formula  space group  system  experiment  functional  remark  result
Ba5Bi2O2  P4/mmm, #123  -  -  r2SCAN+rVV10  -  formation energy -1.93 eV per atom
AsBa8I4P3  R-3m, #166  -  -  r2SCAN+rVV10  -  hull distance 1 meV/atom; cohesive energy 4.05 eV per atom; density 4.58 g/cm^3; formation energy E_f calculated with spin–orbit coupling (SOC) -1.716 eV per atom
ScZrRh6  P4/mmm  -  -  r2SCAN  -  calculated bandgap energy 0.00 eV
PdPtS2  Pmna, #53  at 300 K  -  r2SCAN  -  phonon thermal conductivity 41 W/mK; phonon thermal conductivity of the isotopically pure crystal 43 W/mK; phonon thermal conductivity for a grain size of 100 nm 16 W/mK; thermal diffusivity of the lattice 21 mm²/s; constant-volume heat capacity 1.93 MJ/(m³ K); heat-capacity-weighted relative anharmonic linewidth (% of phonon frequency) 0.31
NiO10U3  P-1, #2  -  -  r2SCAN+U  -  specific isochoric heat capacity cv at T = 298 K 0.299 kJ/(kg K)
AlPd6Zr  P4/mmm, #123  -  -  r2SCAN  -  modulus of rigidity 73.5 GPa; modulus of elasticity in tension 195 GPa; Poisson's ratio σ 0.32; density 10.3 g/cm^3; incompressibility K 183 GPa; universal anisotropy index (5G_V/GR + KV/KR − 6) 0.70
C18H8N5S2  P2_1/m, #11  -  -  r2SCAN+rVV10  -  Im ε_inter at ħω = 0.5 eV 1.8; Im ε_inter at ħω = 0.75 eV 1.5; Im ε_inter at ħω = 1 eV 0.37; Im ε_inter at ħω = 1.25 eV 4.9; Im ε_inter at ħω = 1.5 eV 4.0; Im ε_inter at ħω = 2 eV 3.9
IrNdP  I4_1md, #109  -  -  r2SCAN  -  calculated bandgap energy 0.00 eV
SrNb2S4  Pbcm  -  -  r2SCAN  -  b-axis electron effective mass 0.53 m_e; effective electron mass in the a direction 0.97 m_e; effective electron mass in the c direction 1.0 m_e
CCl7NSc5  Cm, #8  middle pair  -  HISS  doubtful: it includes the strain energy of another functional's geometry  energy of the pair relative to the two isolated defects -0.239 eV
O4SbTb  P-1, #2  (10-2) surface  -  r2SCAN  -  surface energy γ 1.40 J/m2
Ni2Si0.25Ge0.75O4  Fd-3m, #227  statistically disordered mixed crystal  -  r2SCAN+U  -  alloy mixing energy E_mix 1.4 meV/atom; Ω (regular solution model) 0.052 eV per shared site; net spin magnetization 0.00 μB/atom; density 5.86 g/cm^3; excess volume relative to Vegard's law 0.0 %
Ir2La2Sn  C2/c, #15  -  -  r2SCAN  -  number of electrons in occupied 5d states per La atom 2.1; occupied La 5d band centre relative to EF -2.71 eV; number of electrons in occupied 4f states per La atom 0.2; occupied La 4f band centre relative to EF -2.04 eV; number of electrons in occupied 5d states per Ir atom 8.0; occupied Ir 5d band centre relative to EF -2.66 eV
LaNi4O12Sb3  P1, #1  -  -  r2SCAN+U+rVV10  -  average volume per atom 11.5 A^3/atom
BaTeO4 (barium tellurate)  I4_1/a, #88  -  BaTeO4 (P21/c): volume 16.71 Å³/atom (295 K, diffraction)  r2SCAN  -  average volume per atom 17.0 A^3/atom
CoHfZn11  C2/m, #12  -  -  r2SCAN  -  μ_0M_s 0.078 T; spin polarization at the Fermi level -29 %
SrMg2Al2N4  Cm  -  -  r2SCAN  -  average on-site force constant of Sr 109 N/m; average on-site force constant of Mg 211 N/m; average on-site force constant of Al 310 N/m; average on-site force constant of N 248 N/m
niggliite (PtSn)  -  -  volume 19.78 Å³/atom (diffraction)  r2SCAN  -  average volume per atom 20.3 A^3/atom
Li4Nb3O12Ta  R3, #146  (10-10) surface, top layer 4 O, then Li4TaNb3O4, from the bulk band edges  -  r2SCAN  -  E_vac − E_CBM 4.35 eV
V2Rh6Pt  C2/m  -  -  r2SCAN  -  absorption cross section per unit volume of a small sphere in water from 400 to 700 nm 6.1 μm²/μm³; absorption cross section per unit volume of a small sphere in water from 700 to 1350 nm 2.0 μm²/μm³
Rh3Sb  Pm-3m, #221  on the lattice of VRh3  -  PBEsol  -  density of electronic states g(E) within roughly 0.2 eV on either side of the Fermi level 0.540 states/eV per atom; average electron speed at the Fermi level 3.571 10⁵ m/s; direction-averaged Drude plasma frequency 4.056 eV; directionally averaged resistivity–mean free path product 14.66 10⁻¹⁶ Ω m²
AlOZr3  Cmcm, #63  -  -  r2SCAN  -  elastic stiffness constant C44 73.0 GPa; elastic stiffness constant C55 102 GPa; elastic stiffness constant C66 132 GPa
Ge2HfZn  P4/nmm, #129  -  -  r2SCAN  -  ħω_p 2.92 eV; rms Fermi velocity ⟨v_F²⟩^(1/2) 6.29 ×10⁵ m/s; product of electrical resistivity ρ and carrier mean free path λ 40.6 ×10⁻¹⁶ Ω m²; minimum plasma frequency 1.73 eV; plasma frequency along the direction where it is highest 3.36 eV; ρλ along the most favorable axis 32.0 ×10⁻¹⁶ Ω m²
Lu5Ni2Ru4Y  I4/mmm, #139  at 4.5 GPa  -  HSE06  -  calculated bandgap energy 0.00 eV